Computed values

formula	symmetry	case	method	remark	result	experiment
cubic IrSi2(111) slab	Fm-3m, No. 225	-	r2SCAN meta-GGA	-	surface energy per unit area 1.1 J m-2	-
tetragonal Zn5Sc4Y	P4/mmm, No. 123	-	r2SCAN meta-GGA	-	B0 78 GPa	-
trigonal Mg5CaAs4	P-3m1, No. 164	-	r2SCAN meta-GGA	-	rms displacement of Ca along c at 298 K 0.097 Å; Ca RMS displacement ⊥ c at 298 K 0.100 Å; rms displacement of Mg along c at 298 K 0.109 Å; Mg RMS displacement ⊥ c at 298 K 0.110 Å; rms displacement of As along c at 298 K 0.090 Å; As RMS displacement ⊥ c at 298 K 0.092 Å	-
triclinic Ca(VO)2(PO4)2·4H2O	P1, No. 1	-	r²SCAN+U	-	V 3d PDOS per atom integrated over occupied states 3.0; band center ε_3d − E_VBM of occupied V states -3.48 eV; H 1s PDOS per atom integrated over occupied states 0.4; band center ε_1s − E_VBM of occupied H states -8.59 eV; P 3p PDOS per atom integrated over occupied states 1.0; band center ε_3p − E_VBM of occupied P states -6.57 eV	-
monoclinic Hg3Cd3Se2Te3S	Cm, No. 8	-	r2SCAN meta-GGA	-	ρ 6.635 g/cm^3; ⟨dNN⟩ 2.683 Å; lattice constant a 16.55 Å; unit-cell edge length b 4.472 Å; lattice parameter c 10.62 Å; conventional-cell β 105.7 °	-
Tl2MnSnTe4	I-42m	-	PBEsol+U, on the structure from r²SCAN, of the electrons alone, at long wavelengths	-	refr. index 3.600; optical anisotropy Δn 0.097	-
TiF	R-3m	-	r²SCAN+U+rVV10	-	log-log slope of magnetic moment versus volume 1.22; bulk modulus 50.3 GPa	-
tetragonal InBa2LiO4	I-4, No. 82	-	r²SCANh	-	atomic volume 17 Å³/atom	-
amorphous Hf–La–Zr–O–N (20.6 at.% Hf, 14.9 at.% La, 4.8 at.% Zr, 32.2 at.% O and 27.4 at.% N)	-	-	r²SCAN+rVV10	a learned potential made the glass	300 K min. thermal conductivity (Cahill-Pohl) 0.78 W m⁻¹ K⁻¹; Cahill-Pohl minimum thermal conductivity at high temperature 0.85 W m⁻¹ K⁻¹; longitudinal sound velocity 4.60 km/s; transverse elastic wave velocity 2.35 km/s	-
triclinic Zn3Cd2Te2O3	P1, No. 1	-	r2SCAN meta-GGA	-	formation enthalpy -0.9 eV per atom	-
orthorhombic Zn2Ag3	Immm, No. 71	-	r2SCAN meta-GGA	-	CIELAB lightness L* 90; a* 2; colour coordinate b* 9; chroma in the CIE L*a*b* colour space 9	-
trigonal Bi2Ag5O6	P-31m, No. 162	-	r2SCAN meta-GGA	-	magnetization 0.025 T; degree of spin polarisation at the Fermi energy -6 %	-
κ-Ga2O3	Pna21	at 300 K	r2SCAN meta-GGA	-	lattice thermal conductivity 2.9 W m⁻¹ K⁻¹; phonon thermal conductivity of the isotopically pure crystal 2.9 W m⁻¹ K⁻¹; lattice contribution to the thermal conductivity with 100 nm grains 2.4 W m⁻¹ K⁻¹; lattice thermal diffusivity αL 0.97 mm²/s; volumetric heat capacity at constant volume 3.01 MJ/(m³ K); anharmonic phonon line width in % of frequency (heat-capacity-weighted average) 3.2	Ga2O3 (Pna21): thermal conductivity = 3.2 W/(m K) (film, 320 nm, 295 K, time-domain thermoreflectance)
cubic Ca8LiNa7As8	F-43m, No. 216	-	HSE06 hybrid DFT	-	net magnetization 0.0 μB/atom	-
WSeS	P-6m2	-	r²SCAN + SOC	The undoped crystal's own electrons and holes change the coefficient by 10 μV/K or more up to 10¹⁸ per cm³ at 600 K and up to 10¹⁹ at 900 K, and the second set's often at heavier doping and lower temperature too. Those values hang on the gap, and on giving electrons and holes the same relaxation time. r2SCAN usually makes a gap too narrow. HSE06 gives these bands a gap of 0.98 eV	σ/τ at zero doping and T = 600 K 0.0075 ×10¹⁸ per Ω m s; σ/τ at zero doping and T = 900 K 0.13 ×10¹⁸ per Ω m s	-
tetragonal InCaSr2O	P4/mmm, No. 123	-	r²SCAN+rVV10	-	B0 47 GPa	-
Ba2BiScO5	Cmc21	holes	r²SCAN + SOC	The holes are so heavy that they may hop rather than move in bands, which the calculation assumes	thermoelectric power (TEP) at 600 K with doping of 1e+18 per cubic centimetre 829 μV/K; thermoelectric power (TEP) at 600 K with doping of 1e+19 per cubic centimetre 630 μV/K; thermoelectric power (TEP) at 600 K with doping of 1e+20 per cubic centimetre 432 μV/K; thermoelectric power (TEP) at 600 K with doping of 1e+21 per cubic centimetre 232 μV/K	-
orthorhombic InAgSeTe	I2_12_12_1, No. 24	-	DFT (PBEsol)	-	formation enthalpy -0.3 eV per atom	-
P63/mmc Zr(0001) on P-3m1 Ge2As2Te5(0001)	-	-	r²SCAN+rVV10	-	shortest distance across the interface 2.78 Å; dipole-induced potential shift at the interface 0.05 eV	-
perovskite RhBiO3	-	electrons as charge carriers	r²SCAN + SOC	The undoped crystal's own electrons and holes change the coefficient by 10 μV/K or more up to 10¹⁹ per cm³ at 600 K and up to 10²⁰ at 900 K, and the second set's often at heavier doping and lower temperature too. Those values hang on the gap, and on giving electrons and holes the same relaxation time. r2SCAN usually makes a gap too narrow. HSE06 gives these bands a gap of 1.65 eV	thermoelectric power (TEP) at 900 K with doping of 1e+18 per cubic centimetre -78 μV/K; thermoelectric power (TEP) at 900 K with doping of 1e+19 per cubic centimetre -164 μV/K; thermoelectric power (TEP) at 900 K with doping of 1e+20 per cubic centimetre -358 μV/K; thermoelectric power (TEP) at 900 K with doping of 1e+21 per cubic centimetre -206 μV/K	-
cubic In4Ir4Ba3	I-43m, No. 217	-	r2SCAN meta-GGA	-	density of states at the Fermi level with spin-orbit coupling 0.74 per eV per atom	-
Ni3Si/Si(001), with Sr segregation	-	-	r2SCAN meta-GGA	-	γ_int 0.47 J m-2	-
orthorhombic NiSr2B10	Pbam, No. 55	-	r2SCAN meta-GGA	-	EFG Vzz (Sr) 3.21 ×10²¹ V/m²; (Vxx − Vyy)/Vzz at the Sr site 0.50; absolute value of the nuclear quadrupole coupling constant of strontium 23.7 MHz; highest ν_NQR(Sr) 3.86 MHz; EFG Vzz (Ni) 7.93 ×10²¹ V/m²; (Vxx − Vyy)/Vzz at the Ni site 0.33	-
YCa2SbO6	R3	-	r2SCAN meta-GGA	-	ρ 4.773 g/cm^3; ⟨dNN⟩ 2.083 Å; lattice constant a 5.688 Å; lattice parameter c 14.41 Å; mean distance between the calcium site and the 3 closest atoms 2.333 Å	-
monoclinic GeAsSe	C2/m, No. 12	F substituting for Se, in the growth that favours it most	r²SCAN+rVV10 with HSE06 band edges	-	formation energy E_f of the defect with charge +1 for a Fermi level at the top of the valence band 1.02 eV; formation energy E_f of the defect with charge 0 for a Fermi level at the top of the valence band 1.43 eV; formation energy E_f of the defect with charge -1 for a Fermi level at the top of the valence band 1.54 eV	-
SrTeO4	Pbcn	interstitial Sr	r²SCAN with HSE06 band edges	further charges may be stable	emission FWHM at 300 K for hole capture in charge state 0 0.67 eV	-
SrCa2Pd7Pt2	R-3m	-	r2SCAN meta-GGA	-	CIELAB lightness L* 81; a* 0.00; colour coordinate b* 5; chroma in the CIE L*a*b* colour space 5	-
orthorhombic HgCl2	Pnma, No. 62	-	r²SCAN+rVV10	-	conduction-band effective mass along a 0.39 m0; electron effective mass along c 0.58 m0; me*[010] 0.87 m0	-
monoclinic CuLa2SbS6	P2_1/c, No. 14	-	r2SCAN meta-GGA	-	first-neighbor distance r(Cu–S) 2.38 Å; first-neighbor distance r(Sb–S) 2.52 Å; first-neighbor distance r(La–S) 2.90 Å	-
NpRh3Zn2	P-3m1	-	r2SCAN meta-GGA	-	mean ε2 over 800–2500 nm (interband only, no Drude term) 35	-
tetragonal Ga5CuRu4	P4/mmm, No. 123	-	r2SCAN meta-GGA	-	worst-axis ρ0λ 24.6 ×10⁻¹⁶ Ω m²; spin polarization of the current 0.0 %	-
hexagonal Al5InSr5	P-6m2, No. 187	-	r2SCAN meta-GGA	-	reflectance at 450 nm 50 %; reflectance at 550 nm 52 %; reflectance at 633 nm 52 %; reflectance at 650 nm 51 %	-